Simulation summary

Formula	Space group	System	Method	Mean atomic volume [Å3/atom]	experimental value
C₁₃H₁₀N₄Te₅	C2, no. 5	+0.75% biaxial strain parallel to (010)	HSE06+D3	15	-
alpha-cristobalite silicon dioxide	P4₁2₁2, no. 92	-	rigid-ion Morse (force field)	13	volume = 14.36 Å³/atom (301 K, diffraction)
SmPtF₇	P2₁/c, no. 14	-	DFT (r2SCAN)	15	-
CaHfO3	R3c	-	SevenNet-0+D3(BJ) (machine-learned potential)	13	-
NdZr₃F₁₅	R3m, no. 160	-	DFT (r2SCAN)	14	-
SrPdP	P6₃/mmc, no. 194	-	PBEsol+SOC	21	-
KMgBO₃	P2₁3, no. 198	-	HSEsol	13	volume = 13.30 Å³/atom (295 K, diffraction)
TiW₂	Cmme, no. 67	-	PET-OMat-S (machine-learned potential)	16	-
CrSn₂	Fddd, no. 70	-	DFT (r2SCAN)	22	volume = 19.60 Å³/atom (diffraction)
Rb₂HfAs₂S₆	P3̄, no. 147	-	r2SCAN+rVV10	27	-
CoAlGe	Pnma, no. 62	-	DFT (r2SCAN)	14	-
Sc2TeSe	P4/mmm	-	rSCAN	23	-